antifluorite Li2S in Fm-3m, -1.2% biaxial strain in the (111) plane | AM05 | atomic volume 15.1 Å3/atom; vs experiment: unstrained Li2S (Fm-3m): volume = 15.62 Å³/atom (diffraction)
RaWS4 in I-4 | r2SCAN+rVV10 | atomic volume 26.7 Å3/atom
CsCu4As2 in P6_3/mmc | r2SCAN+rVV10 | atomic volume 19.1 Å3/atom
AlHfC2 in P-6m2 | r2SCAN meta-GGA | atomic volume 13.3 Å3/atom
GaAlN2 in P3m1, +2% equibiaxial strain in (11-20) | SevenNet-0 (machine-learned potential) | atomic volume 11.5 Å3/atom
Ta2V3Si in P63/mmc | r2SCAN meta-GGA | atomic volume 14.6 Å3/atom
Ga3Al2SiSb4 in P1 | r2SCAN meta-GGA | atomic volume 27.7 Å3/atom
SrPH in R3m | r2SCAN meta-GGA | atomic volume 20.9 Å3/atom
L-SbOF | r2SCAN+rVV10 | atomic volume 18.0 Å3/atom; vs experiment: volume = 16.62 Å³/atom (diffraction)
zinc-blende ZnS | Stillinger-Weber (force field) | atomic volume 19.7 Å3/atom; vs experiment: volume = 20.51 Å³/atom (diffraction)
CsB(OH)4 in P42_12 | r2SCAN meta-GGA | atomic volume 10.9 Å3/atom
LiMgN in F-43m | r2SCAN+D3(BJ) | atomic volume 10.0 Å3/atom
InGaSc2O6 in Cm | MACE-MPA-0+D3(BJ) (machine-learned potential) | atomic volume 12.8 Å3/atom
SiH3Br in Cmc2_1 | r2SCAN+D4 | atomic volume 17.6 Å3/atom
AgCuAl3 in P3m1 | GGA-PBEsol | atomic volume 16.0 Å3/atom
K2MgSiS4 in C2 | HSEsol | atomic volume 28.2 Å3/atom
CsK2As in Fm-3m | r2SCAN meta-GGA | atomic volume 35.3 Å3/atom
LiAgSbNbO6 in R3 | GGA-PBE | atomic volume 11.7 Å3/atom
Cs2Mn3Se4 in Ibam | r2SCAN+rVV10 | atomic volume 28.9 Å3/atom
BaCO3 in R3m, +3% uniaxial strain along [0001] | GGA-PBEsol | atomic volume 15.0 Å3/atom; vs experiment: unstrained BaCO3 (Pnma): volume = 15.22 Å³/atom (diffraction)
MoO3·H2O in Cc | r2SCAN+D4 | atomic volume 10.3 Å3/atom
Li2InPb in Fm-3m | r2SCAN meta-GGA | atomic volume 20.6 Å3/atom
RbSbBrF3 in P-1 | GGA-PBE | atomic volume 24.6 Å3/atom; vs experiment: volume = 22.29 Å³/atom (diffraction)
zinc-blende ZnTe | GGA-PBE | atomic volume 29.7 Å3/atom; vs experiment: volume = 28.22 Å³/atom (diffraction)